DFT results

According to PET-OMat, harmonic (on a structure that the potential relaxed and DFT didn't), Rb$_{7}$V$_{2}$F$_{11}$ (I4/mmm, No. 139) has a first phononic band gap edge ratio from a machine-learned interatomic potential (upper/lower, 1 when there is no gap) of 1, a zero-point energy from a machine-learned potential of 30.6 meV/atom, a MLIP vibrational entropy S$_{vib}$ at 298 K of 736 J/(mol K) and a harmonic heat capacity at 298 K by a learned potential of 464 J/(mol K).

According to PET-OMAD-S (machine-learned potential), Al$_{2}$Mo (P4/mmm, No. 123) has an average linear CTE at room temperature of 4.422 ppm/K, a Grüneisen parameter at room temperature of 0.722, a heat capacity C$_{p}$ at room temperature of 66.72 J/(mol K) and an entropy at 298.15 K of 77.49 J/(mol K). In experiments on Al2Mo (phase not stated), the linear thermal expansion coefficient is 10.1 10⁻⁶/K.

At the PET-OMat, quasi-harmonic to first order, at constant pressure (on a structure that the potential relaxed and DFT didn't) level, cuprous chromite (CuCrO2) (R$\bar{3}$m, No. 166) shows a constant-pressure heat capacity at room temperature from a machine-learning potential of 76.0 J/(mol K). In the lab, it shows a heat capacity of 76.52 J/(mol K) (powder, 298.15 K, DSC and drop calorimetry).

According to PET-OMAD-S (machine-learned potential), L12 LuAl3 (Pm-3m) has a softest optical mode frequency at q = 0 (negative if unstable) of 152.0 cm-1, an average linear CTE at room temperature of 25.53 ppm/K, a Grüneisen parameter at room temperature of 2.345, a heat capacity C$_{p}$ at room temperature of 96.96 J/(mol K) and an entropy at 298.15 K of 118.84 J/(mol K).